Calculated properties

Calculations on tetragonal Rh$_{3}$YP (I4mm) with r²SCAN yield a formation energy of -0.99 eV per atom.
With r2SCAN+D4, we obtain for tetragonal MnNa$_{2}$Ge$_{2}$Se$_{6}$ (I4/mcm) a lattice constant a of 7.778 Å and a lattice constant c of 19.003 Å. Experimentally, it has a = 7.772, c = 19.077 Å (153 K, diffraction).
Calculations on cubic Ag$_{6}$YCa (Pm-3) with r²SCAN yield a reflectance (450 nm) of 53 %, a reflectance (550 nm) of 65 %, a reflectance (633 nm) of 63 % and a reflectance (650 nm) of 62 %.
Calculations on the (100) surface of Pd5B2 (C2/c) (ending in half a plane of Pd over Pd and B) with r²SCAN yield a work function of 4.54 eV.
With r²SCAN, we obtain for tetragonal Fe$_{3}$V$_{2}$ (I4/mmm) a mean Bader charge (V) of 0.82 e and a mean Bader charge (Fe) of -0.54 e.
Calculations on triclinic CaFe$_{2}$P$_{4}$O$_{14}$ (P-1) with r2SCAN+U yield an elastic constant (C11) of 158 GPa, an elastic constant (C12) of 51.5 GPa, an elastic constant (C13) of 52.9 GPa, an elastic constant (C22) of 187 GPa, an elastic constant (C23) of 56.2 GPa and an elastic constant (C33) of 121 GPa.
Calculations on tetragonal AlInZnS$_{4}$ (I-4) with r²SCAN yield an electrons per atom (filled shells, Zn 3d) of 10, a band centre from the valence band top (filled shells, Zn 3d) of -5.86 eV, an electrons per atom (filled shells, In 5s) of 0.9, a band centre from the valence band top (filled shells, In 5s) of -5.97 eV, an electrons per atom (filled shells, In 5p) of 1.5 and an electrons per atom (filled shells, Al 3p) of 1.6.
With r2SCAN+U, we obtain for trigonal Cr$_{2}$Ni$_{2}$Ge$_{2}$O$_{9}$ (P-3c1) (temperature: 300) a share of the heat-carrying phonons' scattering that is by four-phonon collisions at 300 K by the Boltzmann equation in r2SCAN+U of 2.5 % and a free path beyond which half of the heat is carried at 300 K by the Boltzmann equation in r2SCAN+U of 117.6 nm.
With r2SCAN with spin–orbit coupling, we obtain for ScHfCoCu (F-43m) an orbital moments (spins along a, Sc) of -0.015 μB and an orbital moments (spins along a, Co) of 0.062 μB.
Calculations on Ra2YbB6O12 (R-3) with r²SCAN yield an absorption of a small sphere in water (400 to 700 nm) of 2.4 μm²/μm³ and an absorption of a small sphere in water (700 to 1350 nm) of 2.4 μm²/μm³.
Calculations on S vacancy in Al4C2SeS (I-4) (in the growth that favours it most) with r2SCAN with HSE06 band edges (remark: further charges may be stable) yield a formation energy with Fermi level in mid gap of 1.41 eV.
With MACE-MPA-0 (machine-learned potential), we obtain for Lu4Ti2MgZnN2 (I4/mmm) a bulk modulus of 102 GPa.
Calculations on monoclinic Bi$_{2}$Sn$_{2}$Hg (C2/m) with r2SCAN+rVV10 yield a bulk modulus of 48 GPa.
With r²SCAN, we obtain for monoclinic Au$_{6}$AgSr$_{2}$Ge (C2/m) a resistivity times mean free path along worst axis of 43.6 ×10⁻¹⁶ Ω m².
Calculations on hexagonal IrAl$_{2}$In$_{2}$Ba$_{5}$O$_{13}$Cl (P6$_{3}$/mmc) with r2SCAN shifted to the HSE06 gap yield a calculated onset above band gap of 0.09 eV, an onset of direct absorption at 10 per μm of 3.01 eV, a direct absorption at 589 nm of 0.00 per μm and an efficiency of an ideal solar cell 0.5 μm thick by direct absorption of 16.5 %.
Calculations on orthorhombic ordered SrPdGa$_{0.5}$Al$_{0.5}$ (Ibam) with r²SCAN yield a unscreened plasma energy of free electrons of 4.75 eV, a least unscreened plasma energy over polarisations of 2.28 eV, a lowest plasmon of 11.34 eV, a plasmonic quality −ε1/ε2 at 633 nm of 0.43, a sunlight absorbed by an opaque piece of 33 % and a daylight through a 10 nm film of 34 %.